Computed values

HSE06 predicts that substitutional nitrogen on the oxygen site in double perovskite NaCa$_{2}$IO$_{6}$ (site multiplicity 4, Wyckoff letter e, coordinates 0.18 0.17 0.45) has an ε(+/0) − E$_{v}$ of 1.39 eV, a donor ionization energy (+/0) of 3.50 eV, an acceptor ionization energy (0/-) of 2.61 eV and an E$_{c}$ − ε(0/-) of 2.28 eV.

AM05 predicts that post-perovskite MgGeO3 (Cmcm) has a calculated E$_{gap}$ of 2.83 eV. In experiments on MgGeO3 (Pbca), the optical gap is 5.68 eV (polycrystal, 295 K, diffuse reflectance).

r2SCAN+rVV10 gives hexagonal KSnAs (P6$_{3}$mc) (T/K = 600) a median phonon MFP for thermal transport of 12 nm, a median v$_{g}$ (heat carriers) of 1.8 km/s and a κ-weighted median phonon relaxation time of 7.0 ps.

r2SCAN+rVV10 gives orthorhombic Sr$_{3}$Bi$_{2}$O (Pbam) a ρ$_{calc}$ of 6.33 g/cm³, a ΔE vs. competing phases of 73 meV per atom and an E$_{coh}$ per atom of 3.91 eV per atom.

r2SCAN predicts that orthorhombic Dy$_{2}$AlS (Cmcm) (remark: 4f moments left out) has a net spin moment of 0.00 μB per atom.

MACE-MPA-0 (machine-learned potential) predicts that rhombohedral Ga$_{5}$Al$_{2}$P$_{5}$Sb$_{2}$ (R3m) has a V/N of 23.2 Å^3/atom.

r2SCAN gives tetragonal Ni$_{4}$Rh$_{5}$ (I4/mmm) a formation energy from the elements of 0.03 eV per atom.

r2SCAN gives B20 RuGe (P213) a V/N of 14.4 Å^3/atom.